First-principles data

[DFT (r2SCAN)] orthorhombic CrN [Cmcm, #63]: shear modulus = 199 GPa, Young's modulus (Y) = 478 GPa, ν = 0.20, volumetric mass density = 6.20 g cm⁻³, bulk modulus (K) = 261 GPa, elastic anisotropy (universal index) = 0.16 [measured: CrN (B1, Fm-3m): density 6.1 g/cm³ (X-ray density); CrN (Fm-3m): Young's modulus 400 GPa (298 K), Poisson's ratio 0.22 (film); CrN (Pnma): bulk modulus 262 GPa (powder, 295 K, synchrotron XRD in a diamond-anvil cell)]
[DFT (r2SCAN)] tetragonal LaPtGaN [P4/nmm, #129]: shear modulus = 56.4 GPa, Young's modulus (Y) = 149 GPa, ν = 0.32, volumetric mass density = 9.82 g cm⁻³, bulk modulus (K) = 135 GPa, elastic anisotropy (universal index) = 0.56